First-principles data

r2SCAN+D3(BJ) gives Hf₄ZrS₅Se₅ in P3m1, no. 156 an a-axis length of 3.697 angstrom, a cell parameter along the c axis of 30.21 angstrom, a crystal density of 6.318 g/cc and a ⟨d_NN⟩ of 2.596 angstrom.

DFT (r2SCAN) predicts that BaMg₃La₂ in P4/mmm, no. 123 (uniaxially strained by -3% along [110]) has an a-axis length of 3.993 angstrom, a cell parameter along the c axis of 12.82 angstrom, a crystal density of 3.965 g/cc, a ⟨d_NN⟩ of 3.465 angstrom, a shortest Mg–X distance (X in the first shell) of 3.396 angstrom and a first-shell Mg bond distance (max.) of 3.993 angstrom.

DFT (r2SCAN) gives Pt₂CuGa in Fmmm, no. 69 an a-axis length of 5.659 angstrom, a unit cell dimension b of 5.663 angstrom, a cell parameter along the c axis of 6.967 angstrom, a crystal density of 15.57 g/cc, a ⟨d_NN⟩ of 2.653 angstrom and an average bond length from Cu to its 12 closest atoms of 2.712 angstrom.

DFT-PBEsol predicts that a Lu-for-Sr substitution (site 2 of 2) in Sr₂GeS₄ in P2₁/m, no. 11 (1/8 substitution) has an a-axis length of 6.620 angstrom, a unit cell dimension b of 6.537 angstrom, a cell parameter along the c axis of 8.099 angstrom, an average distance from the dopant site to its 6 nearest neighbors of 2.843 angstrom and a volume change per atom of -2.526 %.

DFT (r2SCAN) predicts that TaRu₃Al₂ in P4/mmm, no. 123 has an a-axis length of 3.071 angstrom and a cell parameter along the c axis of 9.020 angstrom.

DFT (r2SCAN) gives PtNi2Si4 in R-3m an a-axis length of 3.668 angstrom, a cell parameter along the c axis of 24.43 angstrom, a crystal density of 7.432 g/cc, a ⟨d_NN⟩ of 2.340 angstrom, a shortest Pt–X distance (X in the first shell) of 2.515 angstrom and a first-shell Pt bond distance (max.) of 2.551 angstrom.

hybrid DFT (HSE06) predicts that Rb₃ClBr₂ in P3̄m1, no. 164 has an a-axis length of 4.854 angstrom, a cell parameter along the c axis of 11.91 angstrom, a crystal density of 3.086 g/cc, a ⟨d_NN⟩ of 3.418 angstrom and an average bond length from Rb to its 6 closest atoms of 3.435 angstrom.

DFT (r2SCAN) gives Sc3Ru2Ni in P4/mmm an a-axis length of 3.204 angstrom, a cell parameter along the c axis of 9.393 angstrom, a crystal density of 6.815 g/cc, a ⟨d_NN⟩ of 2.734 angstrom and an average bond length from Ru to its 14 closest atoms of 2.939 angstrom.

revTPSS gives scacchite (MnCl2) in R-3m an a-axis length of 3.669 angstrom and a cell parameter along the c axis of 22.254 angstrom. Experiment gives it a = 3.711, c = 17.59 Å (scacchite, rhombohedral).

DFT (r2SCAN) predicts that TaNi₇As₂ in I4/mmm, no. 139 has an a-axis length of 3.668 angstrom and a cell parameter along the c axis of 19.02 angstrom.

AM05 gives KZn4(BO3)3 in P2/c an a-axis length of 6.970 angstrom, a unit cell dimension b of 5.002 angstrom, a cell parameter along the c axis of 12.650 angstrom and a lattice angle β of 93.98 °.

hybrid DFT (HSE06) predicts that KTlO in C2/m, no. 12 has an a-axis length of 13.05 angstrom, a unit cell dimension b of 3.641 angstrom, a cell parameter along the c axis of 6.324 angstrom, a crystal density of 5.997 g/cc, a ⟨d_NN⟩ of 2.450 angstrom and an angle β between the conventional lattice vectors a and c of 107.0 °. Experimentally, it has a = 12.91, b = 3.625, c = 6.283 Å (on the paper's own axes).